{"formula": "wurtzite AlN", "sg": "P63mc", "case": "+4.5% biaxial strain in the (0001) plane", "xc": "HSE06@PBE", "calculated lowest direct bandgap [eV]": 4.573, "lab value": "unstrained AlN (wurtzite, P63mc): band gap 6.2 eV (300 K, direct)"}
{"formula": "cubic CeO2", "case": "+1.5% biaxial strain in the (001) plane, other dimensions held", "xc": "MS2", "calculated lowest direct bandgap [eV]": 2.112, "lab value": "unstrained CeO2 (cubic fluorite, Fm-3m): smallest direct gap 3.27 eV (powder, UV-vis absorption)"}